With r²SCAN, we obtain for Y3Mg3Pd2Al (P-62m, #189) a colour parameter L* of 83, a CIE a* of -4, a yellowness (b*) of 7 and a CIELAB chroma C* of 8.

Calculations on Ca3Pd2In3Ge (P-62m) with r²SCAN (remark: metallic, and in good metals electrons carry most of the heat) yield a Pugh's ductility index (B/G) of 1.98, a longitudinal sound velocity of 4.11 km/s, a shear-wave speed cs of 2.26 km/s, an average speed of sound of 2.52 km/s, a T_Debye of 263 K and a lower limit of lattice thermal conductivity of 0.59 W m⁻¹ K⁻¹.

With r2SCAN+U+rVV10, we obtain for In2CrTiF8 (P-1, #2) an average on-site IFC (In) of 42 N/m, an average on-site IFC (Cr) of 432 N/m, an average on-site IFC (Ti) of 339 N/m and an average on-site IFC (F) of 113 N/m.

With r²SCAN, we obtain for Ta5N6 (P63/mcm, #193) (at 300 K) a frequency at 50% cumulative lattice thermal conductivity of 116 cm^-1 and a frequency at 90% cumulative lattice thermal conductivity of 178 cm^-1.

Calculations on Fr2LiCr3F12 (R-3m, #166) with r2SCAN+U yield an on-site magnetic moment m_Cr of 2.37 Bohr magnetons.

Calculations on La2Pt4AsP3 (P-4m2, #115) with r²SCAN yield a magnitude of e²qQ/h at the As site of 53.2 MHz and a highest NQR transition frequency for As of 26.6 MHz.

With r2SCAN+rVV10, we obtain for CsVH2Cl8 (C2/m, #12) a hole effective mass along the b axis of 0.75 mₑ and a mh* along a of 6.3 mₑ.

Calculations on YNi5Ga7 (Imm2, #44) with r²SCAN yield a formation energy of -0.5 eV per atom.

Calculations on LiCuO (I4/mmm, #139) with Boltzmann equation in r2SCAN yield a ratio of coherence conductivity κc to total lattice thermal conductivity κL at 300 K (BTE with the r2SCAN functional) of 3.90 %, a κL,max/κL,min at 300 K (r2SCAN, BTE) of 1.24, a κ_lat along the lowest-conductivity axis (T = 300 K, BTE, r²SCAN) of 6.67 W m⁻¹ K⁻¹, a r2SCAN BTE mode-averaged phonon linewidth normalized by frequency at 300 K of 2.27 % and a r²SCAN-calculated mean κph at 300 K of 7.71 W m⁻¹ K⁻¹.

With vdW-DF3-opt2, we obtain for aluminum(III) oxide (R3m, #160) (+1.5% biaxial strain in the (0001) plane) a cell volume per atom of 9 Å³ per atom. Measurements on unstrained Al2O3 (R-3c) find a volume of 8.47 Å³/atom (300 K, diffraction).

With r²SCAN, we obtain for Pd8In2Sn (C2/m, #12) a mean Bader charge on palladium atoms of -0.30 e, a mean Bader charge on indium atoms of 0.77 e and a mean Bader charge on tin atoms of 0.82 e.

Calculations on LaInSn2 (P4/mmm) with r²SCAN yield a bare conduction-electron plasma energy Ep of 6.16 eV, a lowest principal unscreened plasma frequency of 5.86 eV, a lowest plasmon energy ħω_pl of 12.96 eV, a LSPR quality factor −ε′/ε″ (λ = 633 nm) of 0.90, a solar absorptance of an opaque sample of 26 % and a visible transmittance T_vis at a film thickness of 10 nm of 23 %.